B1 TiC: theory against experiment

### Heat capacity at 300 K
| source | value | notes |
|---|---|---|
| PBEsol, quasi-harmonic to first order, at constant pressure, with the electrons' part, if any | 34.4 J/(K mol TiC) | calculated |
| a learned potential, quasi-harmonic to first order, at constant pressure, without any electrons' part, on a structure that the potential relaxed and DFT didn't | 33.8 J/(K mol TiC) | calculated |
| DFT-PBE | 34.98 J/(K mol TiC) | calculated |
| PET-OMAD-S (machine-learned potential) | 35 J/(K mol TiC) | calculated |
| r2SCAN, quasi-harmonic to first order, at constant pressure, with the electrons' part, if any | 34.6 J/(K mol TiC) | calculated |
| DFT (r2SCAN) | 34.42 J/(K mol TiC) | calculated |
| DFT-PBEsol | 34.18 J/(K mol TiC) | calculated |
| measured | 33.62 J/(mol K) | heat capacity, 298.15 K |

### C44
| source | value | notes |
|---|---|---|
| hybrid DFT (HSE06) | 205 GPa | calculated |
| AM05 | 172.4 GPa | calculated |
| r2SCANh | 202 GPa | calculated |
| PBE0 | 210 GPa | calculated |
| r2SCAN0 | 221 GPa | calculated |
| DFT-PBE | 169.2 GPa | calculated |
| rVV10 | 164.4 GPa | calculated |
| DFT (r2SCAN) | 189.1 GPa | calculated |
| DFT (LDA) | 178.5 GPa | calculated |
| BLYP | 166 GPa | calculated |
| BEEF-vdW | 168 GPa | calculated |
| DFT-PBEsol | 174 GPa | calculated |
| optB86b-vdW | 171 GPa | calculated |
| SCAN | 189 GPa | calculated |
| measured | 175 GPa | NaCl structure |
| measured | 178.8 GPa | - |
| measured | 180.9 GPa | single crystal, 298 K |

### Volume
| source | value | notes |
|---|---|---|
| revTPSS | 10.06 Å³/atom | calculated |
| DFT-PBE | 10.18 Å³/atom | calculated |
| PBE+D3 | 9.88 Å³/atom | calculated |
| hybrid DFT (HSE06) | 9.973 Å³/atom | calculated |
| BEEF-vdW | 10.17 Å³/atom | calculated |
| rSCAN | 10.09 Å³/atom | calculated |
| HSE06+D3 | 9.63 Å³/atom | calculated |
| DFT-PBEsol | 9.901 Å³/atom | calculated |
| vdW-DF-C09 | 9.994 Å³/atom | calculated |
| CHGNet 0.3.0 (machine-learned potential) | 10.17 Å³/atom | calculated |
| r2SCAN+rVV10 | 10.08 Å³/atom | calculated |
| PBE0 | 9.96 Å³/atom | calculated |
| DFT (r2SCAN) | 10.13 Å³/atom | calculated |
| MACE-MPA-0 (a learned potential that was trained on PBE), at its own relaxed structure and not DFT's | 10.17 Å³/atom | calculated |
| measured | 10.13 Å³/atom | diffraction |

### C11
| source | value | notes |
|---|---|---|
| DFT (LDA) | 593.7 GPa | calculated |
| MEAM (force field) | 524.3 GPa | calculated |
| PBE+SOC | 513.2 GPa | calculated |
| hybrid DFT (HSE06) | 556 GPa | calculated |
| revPBE+D3 | 591 GPa | calculated |
| PBE0 | 561 GPa | calculated |
| GFN1-xTB (tight binding) | 463.5 GPa | calculated |
| SevenNet-l3i5 (machine-learned potential) | 491.7 GPa | calculated |
| optB86b-vdW | 542 GPa | calculated |
| LAK | 535.3 GPa | calculated |
| DFT-PBEsol | 556.3 GPa | calculated |
| HSE06+D3 | 623 GPa | calculated |
| DFT-PBE | 515 GPa | calculated |
| revTPSS | 552 GPa | calculated |
| measured | 513 GPa | halite, single crystal |
| measured | 500 GPa | NaCl structure |

### Melting point
| source | value | notes |
|---|---|---|
| DFT (r2SCAN) | 3187 K | calculated |
| DFT-PBEsol | 3030 K | calculated |
| measured | 3017 °C, or 3290 K | NaCl type |

### Transverse speed of sound
| source | value | notes |
|---|---|---|
| BLYP | 5.948 km/s | calculated |
| rVV10 | 6.024 km/s | calculated |
| optB88-vdW | 6.077 km/s | calculated |
| CHGNet 0.3.0 (machine-learned potential) | 4.586 km/s | calculated |
| AM05 | 6.15 km/s | calculated |
| DFT-PBEsol | 6.155 km/s | calculated |
| DFT-PBE | 6.072 km/s | calculated |
| r2SCAN+rVV10 | 6.305 km/s | calculated |
| DFT (LDA) | 6.216 km/s | calculated |
| MEAM (force field) | 5.835 km/s | calculated |
| WC | 6.201 km/s | calculated |
| DFT (r2SCAN) | 6.283 km/s | calculated |
| PET-OMAD-S (machine-learned potential) | 5.593 km/s | calculated |
| PET-OMat-S (machine-learned potential) | 5.747 km/s | calculated |
| measured | 6.1 km/s | ceramic, 96% dense, pulse-echo ultrasonic |